BeMnS$_{2}$ (I$\bar{4}$2d, tetragonal) was studied in LAK, where its net magnetic moment μ equals 0.00 μB/atom.

MgPt$_{2}$In$_{3}$ (Pmc2$_{1}$, orthorhombic) was studied in r2SCAN meta-GGA, where its average QTAIM charge of Mg equals 1.60 e, its average QTAIM charge of Pt equals -1.57 e and its average QTAIM charge of In equals 0.52 e.

CaMg$_{7}$Si$_{8}$O$_{24}$ (P1, triclinic) was studied in HSE06 hybrid DFT, where its computed band gap E$_{g}$ equals 6.72 eV.

Within r2SCAN+rVV10, EuAg2SnSe4 (I222) is found to have a main component V$_{zz}$ of the EFG tensor at Sn of 1.30 ×10²¹ V/m², a η$_{Q}$(Sn) of 0.45, a main component V$_{zz}$ of the EFG tensor at Se of 25.6 ×10²¹ V/m² and a η$_{Q}$(Se) of 0.62.

KNaZnCl$_{4}$ (P2$_{1}$/m, monoclinic) was studied in r2SCAN with spin–orbit coupling, where its VB spin splitting equals 0.00 meV, its linear-in-k valence-band spin-splitting parameter equals 0.00 eV Å, its conduction band spin-splitting energy equals 0.00 meV and its CB spin-splitting coefficient α equals 0.00 eV Å.

Within r2SCAN meta-GGA, Ca4MgSi2N6 (Fddd) is found to have a Ca RMS displacement per axis at 0 K of 0.050 angstrom, a Mg RMS displacement per axis at 0 K of 0.054 angstrom, a Si RMS displacement per axis at 0 K of 0.041 angstrom and a N RMS displacement per axis at 0 K of 0.057 angstrom.

Ca$_{3}$Ga$_{2}$O$_{6}$ (I4/mmm, tetragonal) was studied in DFT (PBEsol), where its formation energy equals -2.51 eV/atom.

Within r2SCAN meta-GGA, InGaTeS$_{5}$ (P1, triclinic) is found to have a D$_{calc}$ of 3.517 g/cm3, an average distance from each atom to its closest neighbor of 2.308 angstrom, a b-axis lattice constant of 6.702 angstrom and an average distance from In to its 4 nearest neighbors of 2.501 angstrom.

Ba$_{2}$Ag$_{2}$AsBi (P$\bar{6}$m2, hexagonal) was studied in HSE06 hybrid DFT, where its lowest zone-center optical phonon frequency (negative if imaginary) equals 42.80 1/cm.

Within Boltzmann equation in r2SCAN+rVV10, Sn$_{3}$Ge$_{4}$Si (P$\bar{4}$3m, cubic) (temperature: 300) is found to have a direction-averaged lattice thermal conductivity κ$_{L}$ at 300 K from dispersion-corrected r2SCAN of 26.4 W/m-K, a lowest principal lattice thermal conductivity at 300 K from the phonon Boltzmann equation with r2SCAN force constants of 26.42 W/m-K, a ratio of κ$_{L}$ in the most conductive direction to that in the least conductive at 300 K (Boltzmann transport, r²SCAN) of 1.00, an average relative linewidth ⟨Γ/ω⟩ at 300 K from the r2SCAN phonon Boltzmann equation of 0.45 % and a relative coherence contribution to the lattice thermal conductivity at 300 K (BTE, r2SCAN) of 0.52 %.

Within r2SCAN meta-GGA, a PdSb$_{2}$/AlP(001) Schottky contact is found to have an interfacial energy of 0.98 J/m^2.

The point defect H$_{i}$ in GeSi$_{2}$O$_{6}$ (C2/c, monoclinic) (growth conditions most conducive to defect formation) was studied in r2SCAN with HSE06 band edges, where its defect formation energy of the +1 charge state for E$_{F}$ at the valence band edge equals -2.25 eV, its defect formation energy of the 0 charge state for E$_{F}$ at the valence band edge equals 2.45 eV and its defect formation energy of the -1 charge state for E$_{F}$ at the valence band edge equals 6.80 eV.

Ga$_{2}$Bi$_{2}$SeS (P2/m, monoclinic) ((2,2) superlattice) was studied in r2SCAN+D3(BJ), where its m$_{e}$* equals 0.27 mₑ.

RbSn$_{2}$Cl$_{5}$ (I4/mcm, tetragonal) was studied in r2SCAN+rVV10 and r2SCAN, where its summed IR intensity ΣI_IR equals 1764 km/mol and its highest polar LO phonon frequency equals 264 1/cm.

Within r2SCAN meta-GGA, Mg$_{3}$CrN$_{4}$ (Pmn2$_{1}$, orthorhombic) is found to have an rms displacement of N along the a axis at 298 K of 0.074 angstrom, a √⟨u_b²⟩ of N at 298 K of 0.075 angstrom and an rms displacement of N along c at 298 K of 0.081 angstrom.

56B$_{2}$O$_{3}$-44Al$_{2}$O$_{3}$ glass (mol%) was studied in r2SCAN+rVV10 (remark: a learned potential made the glass), where its material density equals 2.421 g/cm3, its E equals 77.674 GPa, its avg. CN of cations equals 3.688, its average bond length equals 1.599 angstrom and its energy of formation from the elements equals -2.802 eV/atom.

Holes in BaReH9 (P63/mmc) was studied in HSE06 with spin–orbit coupling, where its (PF/τ)_max (900 K) equals 24 ×10¹⁰ W/(m K² s).

Within r2SCAN+rVV10 shifted to the HSE06 gap, Ag4BiF7 (C2/m) is found to have a computed E$_{onset}$ − E$_{g}$ of 0.65 eV, a direct-transition absorption onset at α = 10 × 10⁴ cm⁻¹ of 4.00 eV, a linear absorption coefficient (direct transitions, 589 nm) of 0.00 per μm and a maximum theoretical PV efficiency for a 0.5-micrometer-thick absorber (direct absorption only) of 2.1 %.

Within Boltzmann equation in r2SCAN+rVV10, PbSnTe$_{2}$ (R$\bar{3}$m, rhombohedral) is found to have a relative coherence contribution to the lattice thermal conductivity at 300 K (BTE, r2SCAN) of 21.00 %, a ratio of κ$_{L}$ in the most conductive direction to that in the least conductive at 300 K (Boltzmann transport, r²SCAN) of 1.03, a lowest principal lattice thermal conductivity at 300 K from the phonon Boltzmann equation with r2SCAN force constants of 1.11 W/m-K, an average relative linewidth ⟨Γ/ω⟩ at 300 K from the r2SCAN phonon Boltzmann equation of 6.50 % and a r2SCAN BTE lattice thermal conductivity at 300 K, averaged over x, y and z of 1.14 W/m-K. In the lab, Pb0.5Sn0.5Te (alloy, Fm-3m) shows a thermal conductivity of 0.77 W/(m K) (295 K, less the electrons' part).

Within HSE06 with spin–orbit coupling, n-type conduction in MgZnGe$_{2}$O$_{6}$ (C2/c, monoclinic) is found to have a (PF/τ)_max (300 K) of 2.4 ×10¹⁰ W/(m K² s), a (PF/τ)_max (600 K) of 6.7 ×10¹⁰ W/(m K² s) and a (PF/τ)_max (900 K) of 12 ×10¹⁰ W/(m K² s).

ZnTaNbO$_{6}$ (P2$_{1}$2$_{1}$2, orthorhombic) was studied in r2SCAN meta-GGA, where its a-axis hole effective mass equals 1.5 mₑ, its b-axis hole mass m$_{h}$,b equals 4.0 mₑ and its hole eff. mass (c direction) equals 11 mₑ.

Within r2SCAN meta-GGA, MgBeS2 (Pca21) is found to have a formation energy of -1.39 eV/atom.

Within PET-OMAD-S (machine-learned potential), La$_{2}$CuSn$_{6}$ (Amm2, orthorhombic) is found to have a bulk modulus B of 60 GPa.

Ca3Ni4Si4 (I-43m) was studied in r2SCAN meta-GGA, where its ε$_{2}$ at 0.5 eV excluding the intraband (Drude) term equals 45, its ε$_{2}$ at 0.75 eV excluding the intraband (Drude) term equals 19, its ε$_{2}$ at 1 eV excluding the intraband (Drude) term equals 14, its ε$_{2}$ at 1.25 eV excluding the intraband (Drude) term equals 15, its ε$_{2}$ at 1.5 eV excluding the intraband (Drude) term equals 20 and its ε$_{2}$ at 2 eV excluding the intraband (Drude) term equals 20.